PBE+MBD gives rhombohedral boron nitride [R3m, rhombohedral] (scheme: MBD, parts: layers) a PBE+MBD volume per atom of 8.92 Å³ per atom and an exfoliation energy in PBE+MBD of 21.8 meV/Å². In experiments on BN (F-43m), the volume is 5.91 Å³/atom (diffraction).